First-principles data

r2SCAN run on Ni3V (Pmmn) finished: shear modulus G = 90.1 GPa, E = 240 GPa, transverse contraction ratio = 0.33, D_calc = 8.68 g/cm³, bulk modulus B = 240 GPa, universal elastic anisotropy index = 0.71
PBE0 run on ordered Ga0.4Al0.6N (I4/mmm) finished: calculated smallest direct gap = 5.028 eV [experiment: Ga0.4Al0.6N (alloy, wurtzite, P63mc): band gap 4.72 eV (film, 295 K, optical transmission)]
HSE06 run on BeTa2SiO8 (I-4m2) finished: volume = 9.8 Å³/atom
r2SCAN run on ordered MoAs0.5P1.5 (Cm) finished: shortest P–P distance = 2.19 Å, first-neighbor distance r(As–P) = 2.26 Å, first-neighbor distance r(Mo–P) = 2.46 Å
r²SCAN+U+rVV10 run on Ba2VCl6 (P21/c) finished: magnetic moment = 0.00 μB/atom
r2SCAN run on Ca2Au3Ga4Ge (P-4m2) finished: first-neighbor distance r(Au–Ga) = 2.49 Å, first-neighbor distance r(Ga–Ge) = 2.62 Å, first-neighbor distance r(Ca–Ga) = 3.27 Å
r2SCAN run on Cu2Ca4BaN4 (P4/ncc) finished: magnitude of the Ca quadrupole coupling constant = 4.68 MHz, max. NQR freq. (Ca) = 0.990 MHz, zz component of the Cu electric-field-gradient tensor in its principal axis system = -13.6 ×10²¹ V/m², (Vxx − Vyy)/Vzz at the Cu site = 0.17, magnitude of the Cu quadrupole coupling constant = 72.5 MHz, max. NQR freq. (Cu) = 36.4 MHz
HSE06 run on Zn3Sb2 (C2/m) finished: calculated E_gap = 0.00 eV
r²SCAN+rVV10 run on Te3Se4 (R-3m) finished: volume = 25.9 Å³/atom
r2SCAN run on ordered Mg4In2.5Ga0.5 (I-4) finished: lightness (L*) = 93, a* coordinate in CIELAB color space = 0.00, CIELAB b* = 0.00, chroma in the CIE L*a*b* colour space = 0.00
PBEsol run on NbTiMo4 (Cmm2) finished: density of states N(E) averaged over approximately EF ± 0.2 eV = 0.829 states/eV per atom, GH = 86.22 GPa, Hill-averaged Young's modulus = 229.9 GPa, Poisson's ratio from the Hill-averaged bulk and shear moduli = 0.333, longitudinal wave velocity of the polycrystalline aggregate = 6.097 km s⁻¹, transverse elastic wave velocity in the polycrystal = 3.051 km s⁻¹
r2SCAN run on InNaK2Br4 (P2/m) finished: formation energy per atom = -1.69 eV per atom
PBEsol run on ordered Cs0.5K0.5LiO (Cm) (remark: without LO-TO splitting) finished: highest-frequency Γ mode without LO–TO splitting = 664 cm⁻¹
r²SCAN+rVV10 run on silicon(110)/chromium disilicide (10-10) finished: shortest interatomic distance across the interface = 2.28 Å
HSE06 run on L12 GaFe3, +2% biaxial strain in (001), no Poisson relaxation finished: calculated E_gap = 0.00 eV
r²SCAN with spin–orbit coupling run on PbBa2 (Pnma), hole transport (remark: The undoped crystal's own electrons and holes change the coefficient by 10 μV/K or more up to 10¹⁸ per cm³ at 300 K, up to 10¹⁹ at 600 K and up to 10²⁰ at 900 K, and the second set's often at heavier doping and lower temperature too. Those values, of which some even have their sign reversed, hang on the gap, and on giving electrons and holes the same relaxation time. r2SCAN usually makes a gap too narrow) finished: peak thermoelectric power factor per relaxation time at 300 K = 4.1 ×10¹⁰ W/(m K² s), peak thermoelectric power factor per relaxation time at 600 K = 11 ×10¹⁰ W/(m K² s), peak thermoelectric power factor per relaxation time at 900 K = 13 ×10¹⁰ W/(m K² s)